Computed values

Crystal	Symmetry	Case	Theory	Result	expt.
K3Ce2EuO6	C2/m	-	r²SCAN+U	average Bader volume per K atom 19.5 Å3; average Bader volume per Ce atom 17.8 Å3; average Bader volume per Eu atom 17.2 Å3; average Bader volume per O atom 16.6 Å3	-
Ag4Sc3Ge4	Immm, no. 71	-	r²SCAN	free-carrier plasma frequency 2.86 eV; root mean square (RMS) electron velocity on the Fermi surface 4.60 ×10⁵ m/s; electrical resistivity times electron MFP 30.9 ×10⁻¹⁶ Ω m²; smallest principal plasma frequency 1.99 eV; maximum Drude plasma frequency 3.54 eV; product of resistivity and electron mean free path along the most favourable axis 22.5 ×10⁻¹⁶ Ω m²	-
SnNa5As3	P21/c, no. 14	-	r²SCAN	average volume per atom 24.5 Å³/atom	volume 24.83 Å³/atom (diffraction)
CuGeO3	R-3, no. 148	vacancy-mediated copper self-diffusion, ion charge: 2, path: the easiest	r²SCAN on a learned potential's paths	migration energy barrier 1.94 eV	-